Computed values

## Al4CdP4Se in R3m, 600 K
r2SCAN results
lattice contribution to the thermal conductivity: 7.4 W/m-K
lattice thermal conductivity without isotope scattering: 7.5 W/m-K
lattice thermal conductivity at a crystallite size of 100 nm: 5.6 W/m-K
lattice contribution to the thermal diffusivity: 4.1 mm²/s
isochoric heat capacity Cv: 1.82 MJ/(m³ K)
heat-capacity-weighted anharmonic linewidth (% of frequency): 1.4

## AlGaMgO4 in P4122, 600 K
r2SCAN results
lattice contribution to the thermal conductivity: 17 W/m-K
lattice thermal conductivity without isotope scattering: 17 W/m-K
lattice thermal conductivity at a crystallite size of 100 nm: 10 W/m-K
lattice contribution to the thermal diffusivity: 4.3 mm²/s
isochoric heat capacity Cv: 3.87 MJ/(m³ K)
heat-capacity-weighted anharmonic linewidth (% of frequency): 1.6

## Co2Mn3O8 in Pmn21, at 300 K
r2SCAN+U results
κ_L along a: 23 W/m-K
phonon thermal conductivity along b: 22 W/m-K
κ_lat (c axis): 10 W/m-K

## Ba2MgS3 in Pnma, 600 K
r2SCAN+rVV10 results
lattice contribution to the thermal conductivity: 1.3 W/m-K
lattice thermal conductivity without isotope scattering: 1.3 W/m-K
lattice thermal conductivity at a crystallite size of 100 nm: 1.0 W/m-K
lattice contribution to the thermal diffusivity: 0.84 mm²/s
isochoric heat capacity Cv: 1.49 MJ/(m³ K)
heat-capacity-weighted anharmonic linewidth (% of frequency): 4.0

## barium dititanate in Pnma, 300 K
r2SCAN results
κ_L along a: 2.7 W/m-K
phonon thermal conductivity along b: 5.3 W/m-K
κ_lat (c axis): 3.5 W/m-K
observed: BaTi2O5 (C2): thermal conductivity = 0.0302 W/(cm K) (328.3 K)

## beta-gallium oxyhydroxide in Pmn21, 600 K
r2SCAN results
lattice contribution to the thermal conductivity: 5.8 W/m-K
lattice thermal conductivity without isotope scattering: 5.8 W/m-K
lattice thermal conductivity at a crystallite size of 100 nm: 4.7 W/m-K
lattice contribution to the thermal diffusivity: 1.4 mm²/s
isochoric heat capacity Cv: 4.12 MJ/(m³ K)
heat-capacity-weighted anharmonic linewidth (% of frequency): 3.9

## CDy2N2O2 in P-3m1, 300 K
r2SCAN results
lattice contribution to the thermal conductivity: 9.2 W/m-K
lattice thermal conductivity without isotope scattering: 9.2 W/m-K
lattice thermal conductivity at a crystallite size of 100 nm: 6.4 W/m-K
lattice contribution to the thermal diffusivity: 4.2 mm²/s
isochoric heat capacity Cv: 2.17 MJ/(m³ K)
heat-capacity-weighted anharmonic linewidth (% of frequency): 1.8

## BaCuS3Y in Cmcm, 600 K
r2SCAN results
lattice contribution to the thermal conductivity: 1.2 W/m-K
lattice thermal conductivity without isotope scattering: 1.2 W/m-K
lattice thermal conductivity at a crystallite size of 100 nm: 1.0 W/m-K
lattice contribution to the thermal diffusivity: 0.69 mm²/s
isochoric heat capacity Cv: 1.76 MJ/(m³ K)
heat-capacity-weighted anharmonic linewidth (% of frequency): 5.6

## sodium iodate in Pnma, 300 K
r2SCAN results
κ_L along a: 1.5 W/m-K
phonon thermal conductivity along b: 1.8 W/m-K
κ_lat (c axis): 1.5 W/m-K

## BaMg2Sb2 in P-3m1, 300 K
r2SCAN+rVV10 results
lattice contribution to the thermal conductivity: 7.5 W/m-K
lattice thermal conductivity without isotope scattering: 7.6 W/m-K
lattice thermal conductivity at a crystallite size of 100 nm: 4.7 W/m-K
lattice contribution to the thermal diffusivity: 6.1 mm²/s
isochoric heat capacity Cv: 1.23 MJ/(m³ K)
heat-capacity-weighted anharmonic linewidth (% of frequency): 0.79

## BiSiTe3 in R-3, 300 K
r2SCAN+rVV10 results
lattice contribution to the thermal conductivity: 2.1 W/m-K
lattice thermal conductivity without isotope scattering: 2.1 W/m-K
lattice thermal conductivity at a crystallite size of 100 nm: 1.3 W/m-K
lattice contribution to the thermal diffusivity: 1.8 mm²/s
isochoric heat capacity Cv: 1.17 MJ/(m³ K)
heat-capacity-weighted anharmonic linewidth (% of frequency): 1.6
observed: thermal conductivity = 0.85 W/(m K) (polycrystal, 310 K, less the electrons' part)

## InS3Y in P21/m, 300 K
r2SCAN+rVV10 results
lattice contribution to the thermal conductivity: 1.7 W/m-K
lattice thermal conductivity without isotope scattering: 1.8 W/m-K
lattice thermal conductivity at a crystallite size of 100 nm: 1.1 W/m-K
lattice contribution to the thermal diffusivity: 1.3 mm²/s
isochoric heat capacity Cv: 1.39 MJ/(m³ K)
heat-capacity-weighted anharmonic linewidth (% of frequency): 4.8

## CrMn2O4 in C2/c, 300 K
r2SCAN+U results
lattice contribution to the thermal conductivity: 18 W/m-K
lattice thermal conductivity without isotope scattering: 18 W/m-K
lattice thermal conductivity at a crystallite size of 100 nm: 9.3 W/m-K
lattice contribution to the thermal diffusivity: 6.2 mm²/s
isochoric heat capacity Cv: 2.86 MJ/(m³ K)
heat-capacity-weighted anharmonic linewidth (% of frequency): 1.1

## Cu2InO4Sc in P-3m1, 600 K
r2SCAN results
κ_L along a: 8.9 W/m-K
phonon thermal conductivity along b: 8.9 W/m-K
κ_lat (c axis): 12 W/m-K

## Cr2O6Te in P42/mnm, 300 K
r2SCAN+U results
κ_L along a: 38 W/m-K
phonon thermal conductivity along b: 38 W/m-K
κ_lat (c axis): 51 W/m-K

## CuGaSe3Zn in Cm, 300 K
r2SCAN results
lattice contribution to the thermal conductivity: 8.1 W/m-K
lattice thermal conductivity without isotope scattering: 8.2 W/m-K
lattice thermal conductivity at a crystallite size of 100 nm: 3.7 W/m-K
lattice contribution to the thermal diffusivity: 4.6 mm²/s
isochoric heat capacity Cv: 1.77 MJ/(m³ K)
heat-capacity-weighted anharmonic linewidth (% of frequency): 1.8

## HfNi2O6Sn in R3, 300 K
r2SCAN+U results
lattice contribution to the thermal conductivity: 14 W/m-K
lattice thermal conductivity without isotope scattering: 14 W/m-K
lattice thermal conductivity at a crystallite size of 100 nm: 6.3 W/m-K
lattice contribution to the thermal diffusivity: 4.8 mm²/s
isochoric heat capacity Cv: 2.88 MJ/(m³ K)
heat-capacity-weighted anharmonic linewidth (% of frequency): 1.5

## Hf2Ni2InBi in I-42d, at 600 K
r2SCAN results
κ_L along a: 6.3 W/m-K
phonon thermal conductivity along b: 6.3 W/m-K
κ_lat (c axis): 5.8 W/m-K

## Gd2I2Sn in P-3m1, 600 K
r2SCAN+rVV10 results
lattice contribution to the thermal conductivity: 1.7 W/m-K
lattice thermal conductivity without isotope scattering: 1.7 W/m-K
lattice thermal conductivity at a crystallite size of 100 nm: 1.3 W/m-K
lattice contribution to the thermal diffusivity: 1.4 mm²/s
isochoric heat capacity Cv: 1.15 MJ/(m³ K)
heat-capacity-weighted anharmonic linewidth (% of frequency): 2.0

## Er2Be2GeO7 in P-421m, at 600 K
r2SCAN results
lattice contribution to the thermal conductivity: 2.5 W/m-K
lattice thermal conductivity without isotope scattering: 2.5 W/m-K
lattice thermal conductivity at a crystallite size of 100 nm: 2.0 W/m-K
lattice contribution to the thermal diffusivity: 0.72 mm²/s
isochoric heat capacity Cv: 3.45 MJ/(m³ K)
heat-capacity-weighted anharmonic linewidth (% of frequency): 5.2

## IrO6Sr3Y in R-3c, 600 K
r2SCAN results
lattice contribution to the thermal conductivity: 2.8 W/m-K
lattice thermal conductivity without isotope scattering: 2.8 W/m-K
lattice thermal conductivity at a crystallite size of 100 nm: 2.4 W/m-K
lattice contribution to the thermal diffusivity: 1.0 mm²/s
isochoric heat capacity Cv: 2.76 MJ/(m³ K)
heat-capacity-weighted anharmonic linewidth (% of frequency): 4.1

## chromium niobate in I41md, 600 K
r2SCAN+U results
lattice contribution to the thermal conductivity: 4.7 W/m-K
lattice thermal conductivity without isotope scattering: 4.7 W/m-K
lattice thermal conductivity at a crystallite size of 100 nm: 3.8 W/m-K
lattice contribution to the thermal diffusivity: 1.3 mm²/s
isochoric heat capacity Cv: 3.49 MJ/(m³ K)
heat-capacity-weighted anharmonic linewidth (% of frequency): 4.9

## Ca3O7Sn2 in Cmc21, 300 K
r2SCAN results
κ_L along a: 4.1 W/m-K
phonon thermal conductivity along b: 4.9 W/m-K
κ_lat (c axis): 5.3 W/m-K

## P2Se in P21/m, 600 K
r2SCAN+rVV10 results
lattice contribution to the thermal conductivity: 4.3 W/m-K
lattice thermal conductivity without isotope scattering: 4.4 W/m-K
lattice thermal conductivity at a crystallite size of 100 nm: 3.3 W/m-K
lattice contribution to the thermal diffusivity: 2.3 mm²/s
isochoric heat capacity Cv: 1.88 MJ/(m³ K)
heat-capacity-weighted anharmonic linewidth (% of frequency): 2.0